formula, space group, method, remark, result, observed
MoSnHfO6, "P4_2nm, no. 102", r2SCAN and HSE06, has imaginary modes, high-frequency dielectric constant ε∞ 4.77; n 2.18; Δn 0.115; reflectance R (hν < Eg) 0.138; electronic dipole polarizability 14.5 Å³ per formula unit; highest polar longitudinal optical phonon frequency 765 cm^-1, -
CuC10N4H4S4Cl2, "P-1, no. 2", hybrid DFT (HSE06), -, high-frequency dielectric constant ε∞ 4.02; n 2.01; Δn 0.697; reflectance R (hν < Eg) 0.112; electronic dipole polarizability 39.9 Å³ per formula unit, -
CaTa2O6, Pnma, DFT (LDA), -, high-frequency dielectric constant ε∞ 5.05, -
NH5FeP3O10, "C2/c, no. 15", hybrid DFT (HSE06), -, high-frequency dielectric constant ε∞ 2.55; n 1.60; Δn 0.059; reflectance R (hν < Eg) 0.053; electronic dipole polarizability 18.1 Å³ per formula unit, -
calcium ferrite-type magnesium aluminium oxide, -, DFT (r2SCAN), -, high-frequency dielectric constant ε∞ 3.09; vibrational part of the static dielectric constant 11.8; n 1.76; Δn 0.010; reflectance R (hν < Eg) 0.076; electronic dipole polarizability 5.87 Å³ per formula unit, "MgAl2O4 (Fd-3m): electronic permittivity 3 (square of refractive index); MgAl2O4 (cubic spinel, Fd-3m): refractive index 1.72 (ceramic)"
Mo2ZnO7, "P2_1, no. 4", DFT (r2SCAN), -, high-frequency dielectric constant ε∞ 3.13; vibrational part of the static dielectric constant 3.98; n 1.77; Δn 0.104; reflectance R (hν < Eg) 0.077; electronic dipole polarizability 17.9 Å³ per formula unit, -
3R-molybdenum(IV) selenide, -, hybrid DFT (HSE06), -, high-frequency dielectric constant ε∞ 12.6; n 3.55; Δn 1.408; reflectance R (hν < Eg) 0.315; electronic dipole polarizability 11.8 Å³ per formula unit, "MoSe2 (2H, P63/mmc): electronic permittivity 17.1 (in the basal plane, infrared reflectivity), refractive index 4.83 (at 750 nm, Kramers-Kronig reflectivity); MoSe2 (layered, uniaxial, P63/mmc): size of the birefringence 1.44 (at 1550 nm, optically negative, spectroscopic ellipsometry)"
Bi2AgO3F, "P2_1/m, no. 11", hybrid DFT (HSE06), -, high-frequency dielectric constant ε∞ 5.01; n 2.24; Δn 0.235; reflectance R (hν < Eg) 0.146; electronic dipole polarizability 15.3 Å³ per formula unit, -
Li2Sn(OH)6 (lithium hexahydroxostannate), "P2_1/c, no. 14", hybrid DFT (HSE06), -, high-frequency dielectric constant ε∞ 2.55; n 1.60; Δn 0.022; reflectance R (hν < Eg) 0.053; electronic dipole polarizability 10.3 Å³ per formula unit, -
Ca3SrO4, "Pm-3m, no. 221", DFT (r2SCAN), -, high-frequency dielectric constant ε∞ 3.53; vibrational part of the static dielectric constant 14.7; n 1.88; Δn 0.000; reflectance R (hν < Eg) 0.093; electronic dipole polarizability 12.9 Å³ per formula unit, -
Cu8Fe2O21P4, "C2, no. 5", r2SCAN+U and HSE06, -, high-frequency dielectric constant ε∞ 3.59; vibrational part of the static dielectric constant 8.04; n 1.89; Δn 0.035; reflectance R (hν < Eg) 0.096; electronic dipole polarizability 45.9 Å³ per formula unit, -
Ca3Fe3SbSi2O14, P321, r2SCAN+U and HSE06, has imaginary modes, high-frequency dielectric constant ε∞ 3.38; n 1.84; Δn 0.044; reflectance R (hν < Eg) 0.087; electronic dipole polarizability 30.6 Å³ per formula unit; highest polar longitudinal optical phonon frequency 1018 cm^-1, -
WMnO3, "R-3, no. 148", r2SCAN+U and HSE06, -, high-frequency dielectric constant ε∞ 9.12; vibrational part of the static dielectric constant 12.9; n 3.02; Δn 1.131; reflectance R (hν < Eg) 0.252; electronic dipole polarizability 10.3 Å³ per formula unit, -
CeRbSe2, "R-3m, no. 166", r2SCAN+rVV10 and HSE06, -, high-frequency dielectric constant ε∞ 4.71; vibrational part of the static dielectric constant 5.96; n 2.17; Δn 0.253; reflectance R (hν < Eg) 0.136; electronic dipole polarizability 17.4 Å³ per formula unit, -
β-barium metaphosphate, -, DFT (r2SCAN), -, high-frequency dielectric constant ε∞ 2.66; vibrational part of the static dielectric constant 5.00; n 1.63; Δn 0.005; reflectance R (hν < Eg) 0.057; electronic dipole polarizability 10.8 Å³ per formula unit, BaP2O6 (amorphous): refractive index 1.5899 (at 546.1 nm)
hexagonal barium metatitanate, -, hybrid DFT (HSE06), -, high-frequency dielectric constant ε∞ 4.98; n 2.23; Δn 0.052; reflectance R (hν < Eg) 0.145; electronic dipole polarizability 8.99 Å³ per formula unit, "refractive index 2.2 (hexagonal, mean index); BaTiO3 (phase not stated): size of the birefringence 0.061 (single crystal, at 546 nm, melt-grown, ferroelectric phase); BaTiO3 (tetragonal perovskite, P4mm): electronic permittivity 5.3 (single crystal, ellipsometry)"